First-principles data

YMnAl [Imma]
functional: r2SCAN + SOC
MCA energy: 0.078 meV per magnetic atom

tetragonal InCrZr₂ [P4/mmm]
functional: r2SCAN + SOC
MCA energy: 0.099 meV per magnetic atom
μ₀M_spin: 0.10 T

double perovskite CrCa₂SbO₆
functional: r2SCAN + SOC
MCA energy: 0.0045 meV per magnetic atom
μ₀M_spin: 0.30 T
lab value: saturation moment per atom 0.236 μB (powder, 5 K, magnetometry)